## CrRu/amorphous ZrO$_{2}$ stack
r2SCAN meta-GGA results
remark: a learned potential made the glass
work function of the parted electrode: 4.21 eV
unrelaxed work of separation: 2.68 J/m²

## Cs$_{2}$InVI$_{6}$ (C2/m)
HSE06 hybrid DFT results
computed band gap: 1.1 eV

## rocksalt LaSb (Fm-3m)
rev-vdW-DF2 results
volume: 34 Å³/atom
measured: volume 34.17 Å³/atom (diffraction)

## Cu$_{2}$TiTe$_{3}$ (C2/m), Cu vacancy defect ($\mathrm{v_{Cu}}$), site 4i at 0.29 0 0.57, in the growth that favours it most
r2SCAN with HSE06 band edges results
formation energy with Fermi level in mid gap: -0.02 eV